First-principles data

1. TlI-type tin(II) sulfide: r²SCAN+rVV10 computed minimum direct energy gap 0.91 eV [experiment: SnS (orthorhombic, Pnma): smallest direct gap 1.3 eV]
2. Cs2TlMgCl5 [Immm]: r²SCAN+rVV10 computed minimum direct energy gap 4.51 eV, computed E_g^SOC 4.25 eV
3. NpTaO4 [P2/c]: HSE computed minimum direct energy gap 2.25 eV
4. HgNO3 [P21]: rev-vdW-DF2 computed minimum direct energy gap 2.68 eV
5. 2H-tin(IV) sulfide [P-3m1]: GW (G₀W₀@r²SCAN) computed minimum direct energy gap 2.99 eV, Z factor at the valence band edge 0.75, Z(CBM) 0.79, computed E_g^SOC 2.59 eV, computed minimum vertical band gap in the presence of SOC 2.99 eV [experiment: smallest direct gap 2.88 eV (optical measurement), optical gap 2.29 eV (300 K, piezoreflectance)]
6. barium calcium tungstate [R-3]: HSE computed minimum direct energy gap 4.36 eV, computed E_g^SOC 4.35 eV, computed minimum vertical band gap in the presence of SOC 4.35 eV [experiment: Ba2CaWO6 (I4/m): band gap 3.6 eV (powder, diffuse reflectance), optical gap 3.6 eV (at room temperature, from the onset of optical absorption)]
7. CuNiS4 [C2/c]: HSE computed minimum direct energy gap 0.52 eV
8. Rb2SiOSe2 [C2/m]: HSE computed minimum direct energy gap 3.93 eV, computed E_g^SOC 3.74 eV
9. CsRbK2Sb2O5 [Cm]: HSE computed minimum direct energy gap 3.97 eV, computed E_g^SOC 3.94 eV, computed minimum vertical band gap in the presence of SOC 3.96 eV
10. C12H13N3O6 [P2_1]: HSE computed minimum direct energy gap 3.18 eV, computed E_g^SOC 3.11 eV
11. ScAl3C3 [P6_3/mmc]: HSE computed minimum direct energy gap 2.31 eV, computed E_g^SOC 0.74 eV
12. K2AcIO6 [Fm-3m]: HSE computed minimum direct energy gap 4.58 eV, computed E_g^SOC 4.57 eV, computed minimum vertical band gap in the presence of SOC 4.60 eV
13. Gd5Ru2O12 [C2/m]: HSE computed minimum direct energy gap 2.11 eV
14. selenium(IV) oxide [P4_12_12]: HSE computed minimum direct energy gap 3.88 eV
15. CdZnSeS [R3m]: HSE06+D3 computed minimum direct energy gap 1.71 eV, theoretical density 5.16 g/cm³, ΔE vs. competing phases 79 meV/atom [experiment: Cd0.5Zn0.5S0.5Se0.5 (wurtzite, P63mc): band gap 2.43 eV (film, 300 K, optical transmission)]
16. olivine-type CaMgGeO4: HSE computed minimum direct energy gap 5.59 eV, computed E_g^SOC 5.58 eV, theoretical density 3.71 g/cm³, ΔE vs. competing phases -6 meV/atom
17. MnGa2PuO8 [Cmmm]: HSE computed minimum direct energy gap 2.05 eV
18. CdBe4Te5 [I-4]: HSE computed minimum direct energy gap 3.30 eV
19. Li2Cu2TeO6 [C2/m]: HSE computed minimum direct energy gap 3.97 eV, computed E_g^SOC 3.91 eV
20. CaH4I2O10·4H2O [C2/c]: HSE computed minimum direct energy gap 4.35 eV, computed E_g^SOC 4.35 eV, computed minimum vertical band gap in the presence of SOC 4.35 eV
21. Rb3Tm2BiTe6 [C2/m]: HSE (remark: 4f levels left out) computed minimum direct energy gap 2.98 eV
22. MgZrSe2 [P6_3/mmc]: r²SCAN computed minimum direct energy gap 1.07 eV
23. Ca2LaPaS6 [R3]: r²SCAN+rVV10 computed minimum direct energy gap 2.32 eV, computed E_g^SOC 2.13 eV
24. K3Sr2WO6 [P-1]: r²SCAN+U computed minimum direct energy gap 1.52 eV, computed E_g^SOC 1.52 eV
25. BaAl4As2O12 [I4/m]: HSE computed minimum direct energy gap 5.92 eV, computed E_g^SOC 5.92 eV
26. Rb2MgGeTe4 [C2/c]: HSE computed minimum direct energy gap 1.32 eV, computed E_g^SOC 1.23 eV
27. Ni3MnO4 [Pm-3m]: r²SCAN+U computed minimum direct energy gap 1.76 eV
28. LiBe4In4Al5Si6N20 [Pc]: HSE computed minimum direct energy gap 4.62 eV, ΔE vs. competing phases 66 meV/atom
29. CsCdInBr6 [P312]: HSE computed minimum direct energy gap 3.98 eV, computed E_g^SOC 3.82 eV, computed minimum vertical band gap in the presence of SOC 3.83 eV
30. Ra2MnSi2O7 [P-42_1m]: r²SCAN+U computed minimum direct energy gap 3.16 eV, computed E_g^SOC 3.12 eV
31. CrNbO5 [C2]: r²SCAN+U+rVV10 computed minimum direct energy gap 2.02 eV
32. Rb2Zn3Sn2S8 [C222]: HSE computed minimum direct energy gap 2.42 eV, computed E_g^SOC 2.40 eV